Computed values

[DFT-PBEsol] HfO₈SiSn₂ (No. 119) (remark: without LO-TO splitting): highest phonon wavenumber at q = 0 (without LO–TO splitting) = 928 1/cm
[r2SCAN+D3(BJ)] ClITe (No. 1) (remark: without LO-TO splitting): highest phonon wavenumber at q = 0 (without LO–TO splitting) = 335 1/cm
[vdW-DF2] rutile MgF2 (P42/mnm) (remark: without LO-TO splitting): highest phonon wavenumber at q = 0 (without LO–TO splitting) = 495 1/cm; vs experiment: highest zone-centre phonon 515 cm⁻¹ (polarized Raman scattering at room temperature)
[DFT-r2SCAN] CaO₂Zn (No. 152) (remark: without LO-TO splitting): highest phonon wavenumber at q = 0 (without LO–TO splitting) = 627 1/cm
[DFT-r2SCAN] NbP (No. 187) (remark: without LO-TO splitting): highest phonon wavenumber at q = 0 (without LO–TO splitting) = 366 1/cm; vs experiment: NbP (non-centrosymmetric body-centred tetragonal (NbAs type), I41md): highest zone-centre phonon 389.2 cm⁻¹ (single crystal, 300 K, polarized micro-Raman)
[DFT-r2SCAN] Ir₂Mg₄Sc₃Y (No. 38) (remark: without LO-TO splitting): highest phonon wavenumber at q = 0 (without LO–TO splitting) = 262 1/cm
[PET-OMat-S (machine-learned potential)] cubic BaF₂, (110)-plane biaxial strain: -0.8% (remark: without LO-TO splitting): highest phonon wavenumber at q = 0 (without LO–TO splitting) = 242 1/cm; vs experiment: unstrained BaF2 (fluorite, Fm-3m): highest zone-centre phonon 240.9 cm⁻¹ (single crystal, 300 K, Raman spectroscopy)
[DFT-PBEsol] MnNi₄Pt (No. 65) (remark: without LO-TO splitting): highest phonon wavenumber at q = 0 (without LO–TO splitting) = 269 1/cm
[BEEF-vdW] GeSi (No. 69), under 1 GPa pressure (remark: without LO-TO splitting): highest phonon wavenumber at q = 0 (without LO–TO splitting) = 482 1/cm; vs experiment: Si0.5Ge0.5 (diamond-type random alloy, Fd-3m): highest zone-centre phonon 490 cm⁻¹ (film, 300 K, Raman scattering)
[DFT-PBEsol] wolframite-type O₄ScTa, (010)-plane biaxial strain: -0.75% (remark: without LO-TO splitting): highest phonon wavenumber at q = 0 (without LO–TO splitting) = 823 1/cm
[DFT-r2SCAN] MgS₃SeZn₃ (No. 38), (001)-plane biaxial strain: -2% (remark: without LO-TO splitting): highest phonon wavenumber at q = 0 (without LO–TO splitting) = 363 1/cm
[DFT-r2SCAN] Ga5PAs3Sb (R3m) (remark: without LO-TO splitting): highest phonon wavenumber at q = 0 (without LO–TO splitting) = 360 1/cm
[DFT-HSE06] Ag₂CuMg (No. 139), (110)-plane biaxial strain: -1.2% (remark: without LO-TO splitting): highest phonon wavenumber at q = 0 (without LO–TO splitting) = 256 1/cm
[PET-OMat-S (machine-learned potential)] CdMg₂Se₅Zn₂ (No. 160) (remark: without LO-TO splitting): highest phonon wavenumber at q = 0 (without LO–TO splitting) = 311 1/cm
[DFT-r2SCAN] Pd₄Sb₄TiZr₂ (No. 121) (remark: without LO-TO splitting): highest phonon wavenumber at q = 0 (without LO–TO splitting) = 231 1/cm
[DFT-HSE06] FeNbO₆PbSr (No. 216) (remark: not the ground state; without LO-TO splitting): highest phonon wavenumber at q = 0 (without LO–TO splitting) = 849 1/cm
[DFT-PBEsol] Ca₂CdO₆Se (No. 148) (remark: without LO-TO splitting): highest phonon wavenumber at q = 0 (without LO–TO splitting) = 682 1/cm
[MACE-MPA-0 (machine-learned potential)] TiRhAg2 (I4/mmm) (remark: without LO-TO splitting): highest phonon wavenumber at q = 0 (without LO–TO splitting) = 213 1/cm
[DFT-PBEsol] Ba₂HfO₆Sc (No. 225) (remark: without LO-TO splitting): highest phonon wavenumber at q = 0 (without LO–TO splitting) = 756 1/cm
[DFT-PBEsol] GeHfO₇SiSn (No. 1), under uniaxial strain of -1.2% in the [001] direction (remark: without LO-TO splitting): highest phonon wavenumber at q = 0 (without LO–TO splitting) = 918 1/cm
[BEEF-vdW] Ge₃Si₆Sn (No. 44), (100)-plane biaxial strain: -3% (remark: doubtful: differences from other cells or methods may come from unequal k-meshes, smearings or other settings; without LO-TO splitting): highest phonon wavenumber at q = 0 (without LO–TO splitting) = 496 1/cm
[DFT (LDA)] HgS₄Te₂Zn₅ (No. 146) (remark: without LO-TO splitting): highest phonon wavenumber at q = 0 (without LO–TO splitting) = 356 1/cm
[DFT-r2SCAN] O₂Si (No. 4) (remark: without LO-TO splitting): highest phonon wavenumber at q = 0 (without LO–TO splitting) = 1259 1/cm; vs experiment: O2Si (P42/mnm): highest zone-centre phonon 966.2 cm⁻¹ (Raman)
[PET-MAD-S 1.6 (machine-learned potential)] AlBGaP₃ (No. 44) (remark: without LO-TO splitting): highest phonon wavenumber at q = 0 (without LO–TO splitting) = 662 1/cm
[DFT-r2SCAN] MoTa₇ (No. 65), (010)-plane biaxial strain: -0.8% (remark: without LO-TO splitting): highest phonon wavenumber at q = 0 (without LO–TO splitting) = 203 1/cm
[rev-vdW-DF2] rock-salt BaTe (Fm-3m), +3% biaxial strain in the (110) plane (remark: without LO-TO splitting): highest phonon wavenumber at q = 0 (without LO–TO splitting) = 96 1/cm
[DFT-r2SCAN] B20 RuGe (P213) (remark: without LO-TO splitting): highest phonon wavenumber at q = 0 (without LO–TO splitting) = 299 1/cm
[PET-OMat-S (machine-learned potential)] CoSc₃Zn₂ (No. 123) (remark: without LO-TO splitting): highest phonon wavenumber at q = 0 (without LO–TO splitting) = 261 1/cm
[DFT-PBEsol] Al₃CuTi₄ (No. 160) (remark: without LO-TO splitting): highest phonon wavenumber at q = 0 (without LO–TO splitting) = 322 1/cm
[rVV10] PtSSe (R-3m) (remark: without LO-TO splitting): highest phonon wavenumber at q = 0 (without LO–TO splitting) = 310 1/cm
[DFT-r2SCAN] BLa₃O₉Te (No. 173) (remark: without LO-TO splitting): highest phonon wavenumber at q = 0 (without LO–TO splitting) = 1303 1/cm
[HSE12s] Ni₂Si₂V (No. 139), lattice parameters set to TaNi₂Si₂ values (remark: without LO-TO splitting): highest phonon wavenumber at q = 0 (without LO–TO splitting) = 561 1/cm